Calculated properties

Measurements on MnCN2 (R-3m) find a band gap of 3.4 eV (powder, 295 K, N K-edge X-ray emission and absorption). According to HSE06, MnCN<sub>2</sub> [R-3m] has a computed band gap of 3.26 eV.

According to r2SCAN, the 119Sn Mössbauer spectrum of Pd<sub>7</sub>SnP<sub>2</sub> [I4/mmm] has a chemical isomer shift of tin relative to SnO<sub>2</sub> or CaSnO<sub>3</sub> of 1.59 mm/s, a tin quadrupole splitting Δ of -0.03 mm/s, a principal EFG component V<sub>zz</sub> at the Sn site of 0.41 ×10²¹ V/m² and an asymmetry parameter η of the Sn EFG tensor of 0.00.

According to r2SCAN, SrSeO<sub>4</sub> [Cmcm] has a d<sub>NN</sub>(Se–O) of 1.64 Å and a d<sub>NN</sub>(Sr–O) of 2.50 Å.

At the HSE06 level, Cs<sub>3</sub>BaGe<sub>2</sub>Cl<sub>9</sub> [P-3m1] shows a computed band gap of 3.32 eV.

According to PBEsol, the neutral point defect H<sub>i</sub> in RhCo<sub>3</sub>Al<sub>4</sub> [P4/mmm] (32-atom supercell) (remark: doubtful) has a DOS near E<sub>F</sub> (about ±0.4 eV) of 0.455 states/eV per atom, a near-E<sub>F</sub> spin polarization of 2.76 % and a M<sub>tot</sub> per cell of 0.604 Bohr magnetons.

At the HSE06 level, ZrRuFeGe [F-43m] shows a B<sub>0</sub> of 216 GPa.

At the r2SCAN level, Bi<sub>2</sub>NiO<sub>6</sub>(110) surface [P4<sub>2</sub>/mnm] shows a work function φ of 6.52 eV.

According to r2SCAN, NbPd7 [I4/mmm] has a real dielectric function ε<sub>1</sub>(633 nm) of -11 and an ε<sub>2</sub> at 633 nm of 32.

According to r2SCAN, ScMgCoPt [F-43m] has a Sc 3d projected DOS at the Fermi level (states/eV per Sc atom) of 0.47, a Co 3d projected DOS at the Fermi level (states/eV per Co atom) of 0.23 and a Pt 5d projected DOS at the Fermi level (states/eV per Pt atom) of 0.063.

According to r2SCAN+U, Li<sub>4</sub>CrO<sub>4</sub> [Cmcm] has an absolute difference between majority- and minority-spin VBM energies of 2.14 eV and an opposite-spin conduction band edge above the CBM of 1.00 eV.

According to HSE06, AgAlGaS<sub>3</sub>Br [Cm] (1/1 superlattice) has an average bond length from Ga to its 4 closest atoms of 2.292 Å and an average bond length from Al to its 4 closest atoms of 2.281 Å.

At the r2SCAN level, Sr2Au3GaGe4 [P-4m2] shows a free-carrier plasma energy without interband screening of 4.23 eV, a lowest principal unscreened plasma frequency of 2.61 eV, a lowest bulk plasmon energy of 13.01 eV, an absorptance averaged over the solar spectrum in the opaque limit of 40 %, a daylight transmittance of a 10 nm film of 28 % and a width of the photon-energy range with hyperbolic dispersion of 0.00 eV.